First-principles data

Within PBEsol+DMFT at 600 K with a fixed double counting, paramagnetic, Re4Mn (R-3m) (double counting: fixed, bands: pbesol, kelvin: 600) is found to have an energy gap from paramagnetic DMFT of 0.0 eV, a long-time μ_loc (DMFT) of 2.85 μB and an equal-time local moment from DMFT of 3.21 μB.
MnCo2Ga4 (Cmmm) (double counting: fixed, kelvin: 600) was studied in r2SCAN+DMFT at 600 K with a fixed double counting, paramagnetic, where its energy gap from paramagnetic DMFT equals 0.0 eV, its maximum persistent local magnetic moment along one axis in the paramagnetic state (DMFT) equals 2.31 μB and its largest single-axis instantaneous local moment from dynamical mean-field theory equals 2.83 μB.
Within r2SCAN+DMFT at 600 K with a fixed double counting, paramagnetic, Mn3Ni9Ga4 (P4/mmm) is found to have an energy gap from paramagnetic DMFT of 0.0 eV, a largest single-axis instantaneous local moment from dynamical mean-field theory of 3.63 μB and a maximum persistent local magnetic moment along one axis in the paramagnetic state (DMFT) of 3.45 μB.
Co8GeSi2 (Immm) was studied in PBEsol+DMFT at 600 K with a fixed double counting, paramagnetic, where its energy gap from paramagnetic DMFT equals 0.0 eV, its DMFT mass enhancement equals 4.03, its Sommerfeld coefficient γ per formula unit from DMFT equals 278.2 mJ/(mol K²), its largest single-axis instantaneous local moment from dynamical mean-field theory equals 1.80 μB and its maximum persistent local magnetic moment along one axis in the paramagnetic state (DMFT) equals 1.49 μB.
Co4Rh5Pt (P-3m1) was studied in r2SCAN+DMFT at 600 K with a fixed double counting, paramagnetic, where its energy gap from paramagnetic DMFT equals 0.0 eV, its largest single-axis instantaneous local moment from dynamical mean-field theory equals 1.68 μB and its maximum persistent local magnetic moment along one axis in the paramagnetic state (DMFT) equals 1.00 μB.
Dy4NiZn (F-43m) was studied in PBEsol+DMFT at 600 K with a fixed double counting, paramagnetic (remark: 4f levels left out; 4f moments left out), where its energy gap from paramagnetic DMFT equals 0.0 eV, its DMFT mass enhancement equals 1.02, its Sommerfeld coefficient γ per formula unit from DMFT equals 13.3 mJ/(mol K²), its largest single-axis instantaneous local moment from dynamical mean-field theory equals 1.02 μB and its maximum persistent local magnetic moment along one axis in the paramagnetic state (DMFT) equals 0.04 μB.
Within r2SCAN+DMFT at 600 K with a fixed double counting, paramagnetic, HfFe4P2 (P4_2/mnm) (double counting: fixed, bands: r2scan, kelvin: 600) is found to have an energy gap from paramagnetic DMFT of 0.0 eV, a maximum persistent local magnetic moment along one axis in the paramagnetic state (DMFT) of 0.70 μB and a largest single-axis instantaneous local moment from dynamical mean-field theory of 1.86 μB.
Within r2SCAN+DMFT at 600 K with a fixed double counting, paramagnetic, Co2TaAl (Fm-3m) is found to have an energy gap from paramagnetic DMFT of 0.0 eV.
Within r2SCAN+DMFT at 600 K with a fixed double counting, paramagnetic, MoMn2C (C222_1) (double counting: fixed, bands: r2scan, kelvin: 600) is found to have an energy gap from paramagnetic DMFT of 0.0 eV, a maximum persistent local magnetic moment along one axis in the paramagnetic state (DMFT) of 1.34 μB and a largest single-axis instantaneous local moment from dynamical mean-field theory of 2.39 μB.
Within PBEsol+DMFT at 600 K with a fixed double counting, paramagnetic, Ti2Cr2GaC3 (P6_3/mmc) (double counting: fixed, bands: pbesol, kelvin: 600) is found to have an energy gap from paramagnetic DMFT of 0.0 eV, a DMFT mass enhancement of 2.08, a Sommerfeld coefficient γ per formula unit from DMFT of 26.5 mJ/(mol K²), a maximum persistent local magnetic moment along one axis in the paramagnetic state (DMFT) of 1.02 μB and a largest single-axis instantaneous local moment from dynamical mean-field theory of 2.18 μB.
Within r2SCAN+DMFT at 600 K with a fixed double counting, paramagnetic, Sc5ZrCo4 (P4/mmm) (double counting: fixed, kelvin: 600) is found to have an energy gap from paramagnetic DMFT of 0.0 eV.
Within PBEsol+DMFT at 600 K with a fixed double counting, paramagnetic, Re6MnB3 (P63mc) (double counting: fixed, kelvin: 600) is found to have an energy gap from paramagnetic DMFT of 0.0 eV, a DMFT mass enhancement of 1.40, a Sommerfeld coefficient γ per formula unit from DMFT of 19.9 mJ/(mol K²), a maximum persistent local magnetic moment along one axis in the paramagnetic state (DMFT) of 0.90 μB and a largest single-axis instantaneous local moment from dynamical mean-field theory of 2.14 μB.
Ni2Pd9AlTe2 (P4/mmm) (double counting: fixed, bands: pbesol, kelvin: 600) was studied in PBEsol+DMFT at 600 K with a fixed double counting, paramagnetic, where its energy gap from paramagnetic DMFT equals 0.0 eV, its maximum persistent local magnetic moment along one axis in the paramagnetic state (DMFT) equals 0.84 μB and its largest single-axis instantaneous local moment from dynamical mean-field theory equals 1.05 μB.
Within r2SCAN+DMFT at 600 K with a fixed double counting, paramagnetic, TaNb7Mn16Sn8 (Fm-3m) (double counting: fixed, bands: r2scan, kelvin: 600) is found to have an energy gap from paramagnetic DMFT of 0.0 eV, a maximum persistent local magnetic moment along one axis in the paramagnetic state (DMFT) of 0.98 μB and a largest single-axis instantaneous local moment from dynamical mean-field theory of 2.22 μB.
Fe2AlB2 (Pbam) (double counting: fixed, bands: r2scan, kelvin: 600) was studied in r2SCAN+DMFT at 600 K with a fixed double counting, paramagnetic, where its energy gap from paramagnetic DMFT equals 0.0 eV, its maximum persistent local magnetic moment along one axis in the paramagnetic state (DMFT) equals 0.78 μB and its largest single-axis instantaneous local moment from dynamical mean-field theory equals 1.78 μB. Measurements on Fe2AlB2 (Cmmm) find a band gap of 0 eV (metallic, no gap).
Zr4CoPd4Sn4 (P-43m) (j: 0.55, double counting: fixed, bands: r2scan, kelvin: 600) was studied in r2SCAN+DMFT at 600 K with J = 0.55 eV and a fixed double counting, paramagnetic, where its energy gap from paramagnetic DMFT equals 0.0 eV, its maximum persistent local magnetic moment along one axis in the paramagnetic state (DMFT) equals 1.13 μB and its largest single-axis instantaneous local moment from dynamical mean-field theory equals 1.55 μB.
YCoIn2 (P2/m) (double counting: fixed, bands: r2scan, kelvin: 600) was studied in r2SCAN+DMFT at 600 K with a fixed double counting, paramagnetic, where its energy gap from paramagnetic DMFT equals 0.0 eV and its largest single-axis instantaneous local moment from dynamical mean-field theory equals 1.57 μB.
Within PBEsol+DMFT at 600 K with a fixed double counting, paramagnetic, Sc2Rh5BeB2 (P4/mbm) (double counting: fixed, bands: pbesol, kelvin: 600) is found to have an energy gap from paramagnetic DMFT of 0.0 eV, a DMFT mass enhancement of 1.07, a Sommerfeld coefficient γ per formula unit from DMFT of 8.1 mJ/(mol K²), a long-time μ_loc (DMFT) of 0.06 μB and an equal-time local moment from DMFT of 1.238 μB.
Within r2SCAN+DMFT at 600 K with a fixed double counting, paramagnetic, Er3Fe2Si3 (Cmcm) (double counting: fixed, bands: r2scan, kelvin: 600) (remark: 4f levels left out; 4f moments left out) is found to have an energy gap from paramagnetic DMFT of 0.0 eV, a DMFT mass enhancement of 1.25, a Sommerfeld coefficient γ per formula unit from DMFT of 10.9 mJ/(mol K²), a maximum persistent local magnetic moment along one axis in the paramagnetic state (DMFT) of 0.23 μB and a largest single-axis instantaneous local moment from dynamical mean-field theory of 1.73 μB.
VPdZn6 (P4/mmm) (double counting: fixed, bands: r2scan, kelvin: 600) was studied in r2SCAN+DMFT at 600 K with a fixed double counting, paramagnetic, where its energy gap from paramagnetic DMFT equals 0.0 eV, its maximum persistent local magnetic moment along one axis in the paramagnetic state (DMFT) equals 1.55 μB and its largest single-axis instantaneous local moment from dynamical mean-field theory equals 2.46 μB.
Ti4VGe3 (P-31m) (double counting: fixed, bands: r2scan, kelvin: 600) was studied in r2SCAN+DMFT at 600 K with a fixed double counting, paramagnetic, where its energy gap from paramagnetic DMFT equals 0.0 eV, its DMFT mass enhancement equals 1.24, its Sommerfeld coefficient γ per formula unit from DMFT equals 16.6 mJ/(mol K²), its long-time μ_loc (DMFT) equals 0.25 μB and its equal-time local moment from DMFT equals 1.824 μB.
CuNi3O6 (Cmmm) (u: 8.5, double counting: following, bands: pbesol, kelvin: 600) was studied in PBEsol+DMFT at 600 K with U = 8.5 eV, paramagnetic, where its energy gap from paramagnetic DMFT equals 0.0 eV, its maximum persistent local magnetic moment along one axis in the paramagnetic state (DMFT) equals 0.87 μB and its largest single-axis instantaneous local moment from dynamical mean-field theory equals 1.38 μB.
Ti6C2N (P4_2/mnm) was studied in r2SCAN+DMFT at 600 K with a fixed double counting, paramagnetic, where its energy gap from paramagnetic DMFT equals 0.0 eV, its DMFT mass enhancement equals 1.15, its Sommerfeld coefficient γ per formula unit from DMFT equals 15.7 mJ/(mol K²), its largest single-axis instantaneous local moment from dynamical mean-field theory equals 1.56 μB and its maximum persistent local magnetic moment along one axis in the paramagnetic state (DMFT) equals 0.10 μB.
Within r2SCAN+DMFT at 600 K with a fixed double counting, paramagnetic, Y4Mn3Ga4Al (R3m) (double counting: fixed, kelvin: 600) is found to have an energy gap from paramagnetic DMFT of 0.0 eV, a maximum persistent local magnetic moment along one axis in the paramagnetic state (DMFT) of 2.91 μB and a largest single-axis instantaneous local moment from dynamical mean-field theory of 3.25 μB.
V3Co20B6 (Fm-3m) was studied in r2SCAN+DMFT at 600 K with a fixed double counting, paramagnetic, where its energy gap from paramagnetic DMFT equals 0.0 eV, its largest single-axis instantaneous local moment from dynamical mean-field theory equals 1.83 μB and its maximum persistent local magnetic moment along one axis in the paramagnetic state (DMFT) equals 0.40 μB.
Gd3Ni8Sn4 (P6_3mc) was studied in r2SCAN+DMFT at 600 K with a fixed double counting, paramagnetic, where its energy gap from paramagnetic DMFT equals 0.0 eV, its DMFT mass enhancement equals 1.35, its Sommerfeld coefficient γ per formula unit from DMFT equals 40.3 mJ/(mol K²), its largest single-axis instantaneous local moment from dynamical mean-field theory equals 0.99 μB and its maximum persistent local magnetic moment along one axis in the paramagnetic state (DMFT) equals 0.15 μB.
Y2CoRu3 (R-3m) was studied in r2SCAN+DMFT at 600 K with a fixed double counting, paramagnetic, where its energy gap from paramagnetic DMFT equals 0.0 eV, its DMFT mass enhancement equals 1.34, its Sommerfeld coefficient γ per formula unit from DMFT equals 17.3 mJ/(mol K²), its largest single-axis instantaneous local moment from dynamical mean-field theory equals 1.51 μB and its maximum persistent local magnetic moment along one axis in the paramagnetic state (DMFT) equals 0.36 μB.
Within PBEsol+DMFT at 600 K with a fixed double counting, paramagnetic, Fe3Ni13 (P-6m2) is found to have an energy gap from paramagnetic DMFT of 0.0 eV, a largest single-axis instantaneous local moment from dynamical mean-field theory of 2.81 μB and a maximum persistent local magnetic moment along one axis in the paramagnetic state (DMFT) of 2.59 μB.
Within r2SCAN+DMFT at 600 K with a fixed double counting, paramagnetic, Ta2MnAl3 (R-3m) (double counting: fixed, kelvin: 600) is found to have an energy gap from paramagnetic DMFT of 0.0 eV and a largest single-axis instantaneous local moment from dynamical mean-field theory of 2.45 μB.
TiMnRuGa (F-43m) (double counting: fixed, bands: pbesol, kelvin: 600) was studied in PBEsol+DMFT at 600 K with a fixed double counting, paramagnetic, where its energy gap from paramagnetic DMFT equals 0.0 eV, its long-time μ_loc (DMFT) equals 2.30 μB and its equal-time local moment from DMFT equals 2.82 μB.
WMn3Al4Si4 (C2/m) was studied in PBEsol+DMFT at 600 K with a fixed double counting, paramagnetic, where its energy gap from paramagnetic DMFT equals 0.0 eV, its DMFT mass enhancement equals 1.36, its Sommerfeld coefficient γ per formula unit from DMFT equals 20.6 mJ/(mol K²), its largest single-axis instantaneous local moment from dynamical mean-field theory equals 1.85 μB and its long-time μ_loc (DMFT) equals 0.38 μB.
Within r2SCAN+DMFT at 600 K with a fixed double counting, paramagnetic, HfTi3Fe2Pd3Sn4 (P42mc) (double counting: fixed, bands: r2scan, kelvin: 600) is found to have an energy gap from paramagnetic DMFT of 0.0 eV and a maximum persistent local magnetic moment along one axis in the paramagnetic state (DMFT) of 0.76 μB.